Formula  Space group  Case  Theory  Remark  Result
tetragonal AgGaS₂(110) on monoclinic AsS₂(100)  -  -  r2SCAN+rVV10  -  work per unit area to separate the interface into two free surfaces 0.42 J/m2; closest atomic contact across the interface 2.27 Å; interfacial dipole shift 0.47 eV
Cu₂InAlTe₄  I-4  Hᵢ  r2SCAN+rVV10 with HSE06 band edges  -  zero-phonon line for hole capture in charge state 0 0.79 eV; lattice relaxation energy for hole capture by the 0 charge state 0.48 eV; average phonon energy for hole capture in charge state 0 54 meV; classical barrier ΔEb for non-radiative hole capture in the 0 charge state 0.05 eV
Ba₁₂Lu₅Bi₉O₄₂  C2/m  pH: 7  a Pourbaix diagram (r2SCAN, with tabulated energies of ions and oxides)  -  Pourbaix decomposition energy at pH 7 and 1.23 V 0.26 eV/atom; atomic fraction lost to dissolution or gas evolution at pH 7 and 1.23 V (excluding O and H) 65 %; volume ratio of oxygen-containing solid products to the parent phase at pH 7 and 1.23 V 0.4
Ba₂NiTeO₆  R-3m  -  r2SCAN+U shifted to the HSE06 gap  -  refractive index n (λ → ∞) 1.96; ε∞ 3.82; refractive index at 589 nm 1.99; optical anisotropy Δn in the long-wavelength limit 0.024; optical birefringence at 589 nm 0.028; Abbe number 36
K3BiTe4  I-43m  -  PET-OMat-S (machine-learned potential)  -  V/N 39.3 Å³ per atom
C₆H₆N₂O₂Te  P-1  -  r2SCAN+rVV10  -  conduction-band effective mass 2.04 m_e
Ti₂Co  I4/mcm  neutral v_{Ti}, supercell of 24 atoms  DFT (PBEsol)  -  density of states N(E) averaged over approximately EF ± 0.4 eV 1.320 states/eV per atom
Fm-3m Pt(111) on I-42d AgAlTe2(101)  -  -  r2SCAN+rVV10 with HSE06 band edges  this method failed a lab check: a barrier's change between two metals on one substrate  electron barrier height 1.40 eV; hole barrier height 0.567 eV
ZnBeTe₂  Pmn2₁  N_{Te}, 2a position with (x, y, z) = (0, 0.39, 0.27)  r2SCAN+rVV10 with HSE06 band edges  -  charge-state transition level (0/−1) referenced to the VBM 0.06 eV; charge-state transition level (0/−1) under the CBM 2.56 eV
CuPtO₂  Pmna  -  DFT (r2SCAN)  -  average vibrational frequency of the copper atoms 207 cm-1; average vibrational frequency of the platinum atoms 157 cm-1; average vibrational frequency of the oxygen atoms 514 cm-1
V2Mo3Cr4  P-3m1  (10-10) surface, 14.5 Å film  HSEsol  doubtful: it includes the strain energy of another functional's geometry  surface energy σ 3.70 J/m2
a-Fe₇₆Si₁₁B₁₃  -  -  DFT (r2SCAN)  a learned potential made the glass  mass density (ρ) 7.071 g/cm3; mean coordination number ⟨r⟩ 12.19; mean bond length ⟨d⟩ 2.507 Å; per-atom formation energy -0.020 eV/atom
δ′-SrSiO₃(100) slab  P2₁/c  -  DFT (r2SCAN)  about 1.6 eV less on a face of like energy  surface electron affinity Eea calculated with a semilocal XC functional 1.80 eV; semilocal ionisation potential IP = E_vac − EV 7.28 eV
MnGe₂O₆  C2/c  -  r2SCAN+U  -  average spin moment ms per Mn site including the moments it induces 3 μ_B
ZnGa₃Y₄  Imm2  -  DFT (PBEsol)  -  V/N 22.8 Å³ per atom
AgGaSiO₄  I-4  electrons in the conduction band  HSE06 + spin-orbit coupling  -  Seebeck coefficient S at T = 300 K and doping concentration 1e+18 cm⁻³ -379 μV/K; Seebeck coefficient S at T = 300 K and doping concentration 1e+19 cm⁻³ -190 μV/K; Seebeck coefficient S at T = 300 K and doping concentration 1e+20 cm⁻³ -57 μV/K
Pr2NiGa12  P4/nbm  -  DFT (r2SCAN)  -  V/N 18.6 Å³ per atom
Gd₃MnGaS₇  P6₃  temperature: 600 K  DFT (r2SCAN)  -  median MFP of heat-carrying phonons 20 nm; median speed of heat-carrying phonons 2.2 km/s; median relaxation time τ of the heat carriers 7.8 ps
Mg2Cu3Si  P63/mmc  (10-12) surface  DFT (r2SCAN)  -  adsorption energy of the undissociated NH₃ molecule with the r²SCAN meta-GGA -1.06 eV
ZrHg  P4/mmm  -  DFT (r2SCAN)  -  normalized volume derivative of the magnetic moment, (V/M)(dM/dV) 1.27; bulk modulus (K) 109 GPa
Cs₂SrCeSe₄  P2/m  -  r2SCAN+rVV10 shifted to the HSE06 gap  -  principal refractive index at 589 nm (axis inclined 39° to c) 2.34; n (E ∥ b, λ = 589 nm) 2.71; refractive index n at 22° from [100] (λ = 589 nm) 2.74
ordered Ta₀.₅Nb₀.₅C  C2/m  C2/m-type ordering  DFT (r2SCAN)  -  V/N 11.2 Å³ per atom
ZrSeHI  R3m  isolated sheet, 2L  r2SCAN+D3(BJ)  -  cleaving energy 0.53 J/m2
Mg2Pt3O8  C2/m  holes  r2SCAN + spin-orbit coupling  -  Seebeck coefficient S at T = 300 K and doping concentration 1e+18 cm⁻³ 650 μV/K; Seebeck coefficient S at T = 300 K and doping concentration 1e+19 cm⁻³ 453 μV/K; Seebeck coefficient S at T = 300 K and doping concentration 1e+20 cm⁻³ 262 μV/K; Seebeck coefficient S at T = 300 K and doping concentration 1e+21 cm⁻³ 94 μV/K